{"formula": "orthorhombic Sn2Fr4S5", "sg": "Cmc21", "xc": "DFT-HSE06", "calculated bandgap energy [eV]": 2.93}
{"formula": "tetragonal Tl2TeBr6", "sg": "I4/m", "xc": "DD-RSH-CAM with spin-orbit coupling", "calculated bandgap energy [eV]": 3.15, "measured": "Tl2TeBr6 (P4/mnc): optical gap 2.06 eV (optical)"}
{"formula": "rhombohedral PbTl2Se2", "sg": "R-3m", "xc": "r2SCAN+rVV10", "average volume per atom [Å³ per atom]": 30.5}
{"formula": "hexagonal ZnKSb", "sg": "P63/mmc", "xc": "DFT-PBEsol", "remark": "without LO-TO splitting", "top zone-centre optical mode [cm-1]": 210}
{"formula": "tetragonal Ta2BaO2Cl8", "sg": "P4nc", "case": "without spin polarization", "xc": "r2SCAN+rVV10", "mass per unit volume [g cm⁻³]": 3.93, "cohesive energy [eV/atom]": 4.97}
{"formula": "tetragonal CaLi2TeI2", "sg": "I4/mmm", "xc": "an optimally tuned hybrid with spin-orbit coupling", "calculated bandgap energy [eV]": 3.78}
{"formula": "monoclinic Zn2TeO3Cl2", "sg": "P21/c", "xc": "r2SCAN+D4", "remark": "without LO-TO splitting", "top zone-centre optical mode [cm-1]": 796}
{"formula": "tetragonal FeCaN", "sg": "P42/mmc", "xc": "DFT-r2SCAN", "mass per unit volume [g cm⁻³]": 3.90, "N(EF) [per eV per atom]": 0.01}